First-principles data

r2SCAN+U run on MnGaRuO₆ (P4₂nm, tetragonal) finished: Ga quadrupolar coupling constant CQ (absolute value) = 8.74 MHz, highest nuclear quadrupole resonance frequency of gallium = 4.38 MHz, EFG Vzz (Ru) = 4.17 ×10²¹ V/m², EFG asymmetry (Ru) = 0.09, Ru quadrupolar coupling constant CQ (absolute value) = 46.4 MHz, highest nuclear quadrupole resonance frequency of ruthenium = 13.9 MHz
r2SCAN run on BaYIn (P4/nmm) finished: cell volume per atom = 37.8 Å3/atom
r2SCAN run on Hf₂GeN₄ (I4̄2d, tetragonal) finished: relative permittivity εr (electronic contribution, averaged over directions) = 6.867, direction-averaged n(0) = 2.621, optical birefringence (extraordinary minus ordinary) = 0.097
HSE06 run on Cu₃Ga₃SiSe₈ (P4̄, tetragonal), fluorine substitutional on selenium (F_Se), site multiplicity 4, Wyckoff letter h, frac. coords 0.25 0.25 0.39 finished: (0/+) defect level above the top of the valence band = 1.36 eV, donor ionization energy (0/+) = 0.62 eV, acceptor ionization energy (-/0) = 1.76 eV, (-/0) defect level below the bottom of the conduction band = 0.22 eV
r2SCAN+rVV10 and r2SCAN run on Ba₂TiSe₄ (P2₁/m, monoclinic) finished: vibrational frequency with the highest IR intensity = 362 cm-1, IIR of the strongest band = 227 km/mol, IR intensity summed over all modes = 1228 km/mol, highest polar LO phonon frequency = 383 cm-1
r2SCAN run on Sr₂ZrSnO₆ (C2/m, monoclinic) finished: ρ_calc = 5.877 g cm⁻³, average distance from each atom to its closest neighbor = 2.153 angstrom, a-axis length = 9.970 angstrom, b-axis lattice constant = 5.773 angstrom, c = 5.799 angstrom, conventional-cell β = 125.4 °
r2SCAN+rVV10 with HSE06 band edges run on SiC(111)B (F4̄3m) with a ZnO(101̄0) overlayer finished: valence band offset Ev(ZnO) − Ev(SiC) = -2.28 eV, conduction band offset Ec(ZnO) − Ec(SiC) = -1.98 eV; vs experimental value: the interface of SiC with ZnO: valence band offset = 1.61 eV (in size, film, on 4H-SiC, type-II); the interface of SiC with ZnO (wurtzite): conduction band offset = 1.01 eV (in size, film, on 6H-SiC, type-II, XPS)
r2SCAN run on Ca₃Au₄Zn₄ (Immm, orthorhombic) finished: C44 = 17.4 GPa, C55 = 18.1 GPa, C66 = 42.0 GPa
r2SCAN run on YIn(AsO₄)₂ (I4̄m2, tetragonal) finished: As 4s electron count per atom (filled states) = 0.5, DOS-weighted average of E − E_VBM over occupied As 4s states = -8.01 eV, As 4p electron count per atom (filled states) = 1.2, DOS-weighted average of E − E_VBM over occupied As 4p states = -4.32 eV, O 2p electron count per atom (filled states) = 4.9, DOS-weighted average of E − E_VBM over occupied O 2p states = -2.01 eV
r2SCAN+D3(BJ) run on MgAl₂HfO₆ (P3̄m1, trigonal) finished: ρ_calc = 5.337 g cm⁻³, average distance from each atom to its closest neighbor = 1.874 angstrom, a-axis length = 3.102 angstrom, c = 13.17 angstrom, mean bond length between the Hf site and its 6 nearest neighbours = 2.049 angstrom
r2SCAN run on Ti₄Al₂ON (P3̄m1, trigonal) finished: imaginary part of the interband dielectric function at 0.5 eV = 46, imaginary part of the interband dielectric function at 0.75 eV = 29, imaginary part of the interband dielectric function at 1 eV = 26, imaginary part of the interband dielectric function at 1.25 eV = 23, imaginary part of the interband dielectric function at 1.5 eV = 27, imaginary part of the interband dielectric function at 2 eV = 19
r2SCAN run on Sr₂MoO₅ (P1, triclinic) finished: vibrational frequency with the highest IR intensity = 765 cm-1, IIR of the strongest band = 892 km/mol, IR intensity summed over all modes = 5454 km/mol, highest polar LO phonon frequency = 899 cm-1
r2SCAN run on Ti₁₀Hg₇N₆ (R3m, rhombohedral) finished: cell volume per atom = 14.6 Å3/atom
r2SCAN with spin–orbit coupling run on CaY₂S₄ (Pnma, orthorhombic), hole carriers finished: thermoelectric power (TEP) at 300 K with doping of 1e+18 per cubic centimetre = 511 uV/K, thermoelectric power (TEP) at 300 K with doping of 1e+19 per cubic centimetre = 315 uV/K, thermoelectric power (TEP) at 300 K with doping of 1e+20 per cubic centimetre = 134 uV/K, thermoelectric power (TEP) at 300 K with doping of 1e+21 per cubic centimetre = 30 uV/K
r2SCAN run on CeAg₂UO₂Se₂ (P4mm, tetragonal) finished: Ce spin moment magnitude (with SOC) = 0.96 Bohr magnetons, U spin moment magnitude (with SOC) = 2.07 Bohr magnetons, total ms (with SOC) = 3.82 μB per formula unit
r2SCAN+U run on Cs₂PuI₂Br₄ (C2/m, monoclinic) finished: cell volume per atom = 42.3 Å3/atom
PBEsol+SOC run on Ru5Pb3 (Cmmm) finished: density of states N(E) averaged over approximately EF ± 0.2 eV = 1.079 states/eV per atom, max. atomic spin moment ms = 0.842 Bohr magnetons, highest atom-resolved orbital moment mL in absolute value = 0.072 Bohr magnetons
r2SCAN run on Zr₃Rh (I4̄2m, tetragonal) finished: minimum Zr–Rh interatomic distance = 2.70 angstrom
SevenNet-l3i5 (machine-learned potential) run on Na₃SF (Pm3̄m, cubic) finished: cell volume per atom = 17.1 Å3/atom
r2SCAN run on Ti₁₀Si₃As₃ (P6̄2m, hexagonal) finished: imaginary part of the interband dielectric function at 0.5 eV = 62, imaginary part of the interband dielectric function at 0.75 eV = 40, imaginary part of the interband dielectric function at 1 eV = 33, imaginary part of the interband dielectric function at 1.25 eV = 32, imaginary part of the interband dielectric function at 1.5 eV = 29, imaginary part of the interband dielectric function at 2 eV = 18
r2SCAN run on Mg₄TaNbN₆ (C2, monoclinic) finished: frequency of the lowest Γ-point optical mode (negative values denote imaginary frequencies) = 129.5 cm-1, relative permittivity εr (electronic contribution, averaged over directions) = 5.815, direction-averaged n(0) = 2.411
r2SCAN+U run on Mn2O3F (Amm2) finished: me* = 1.20 mₑ
r2SCAN+rVV10 run on HgSnSe (Cmme, orthorhombic), (110) surface plane, outermost layer half a plane of SnSe, subsurface Hg finished: average surface stress (fxx + fyy)/2 (positive in tension) = 0.3 N/m
r2SCAN run on Ca₃Zn₇Ga₄ (C2/m, monoclinic) finished: unscreened plasma frequency = 4.60 eV, square root of the mean-square Fermi velocity = 7.00 ×10⁵ m/s, ρλ = 17.1 ×10⁻¹⁶ Ω m², lowest plasma frequency ωp = 4.18 eV, largest intraband plasma frequency = 5.21 eV, ρλ product along the best axis = 13.2 ×10⁻¹⁶ Ω m²
HSE06 run on Hf2ZrNiPd3As4 (Pm) finished: theoretical bandgap energy = 0.00 eV
HSE06 run on BaMnP₂O₇ (P1̄, triclinic) finished: theoretical bandgap energy = 5.60 eV
r2SCAN run on Cd3BeTe4 (I-42m) finished: NLO coefficient d_powder = 38.5 pm/V, largest nonlinear optical coefficient d with fundamental and second harmonic polarised in the same direction = 52.6 pm/V, Miller's ratio = 0.144 pm/V
r2SCAN run on Laves phase U₂Fe₃Ge finished: maximum local magnetic moment = 2.33 Bohr magnetons, μ_0M_s = 0.25 T, absolute value of the spin polarization at EF = 44 %; vs experimental value: net moment = 0.15 μB/atom (roughly, at 10 K, by magnetisation measurements, on a single crystal)
r2SCAN run on Y₂Ag₂Te₃Se (P3̄m1, trigonal) finished: cell volume per atom = 27.9 Å3/atom
BEEF-vdW run on Sn2S3 (C2/m) finished: density of states N(E) averaged over approximately EF ± 0.4 eV = 0.429 states/eV per atom, highest Γ-point phonon frequency of the simulation cell = 276.4 cm-1
revPBE run on Co2FeSi (Fm-3m) finished: magnetic moment = 1.40 μB per atom; vs experimental value: saturation moment per atom = 1.488 μB (full Heusler L21)
r2SCAN run on Zr₂Mn₄Al₃C₃ (C2/c, monoclinic) finished: enthalpy of formation = -0.45 eV atom⁻¹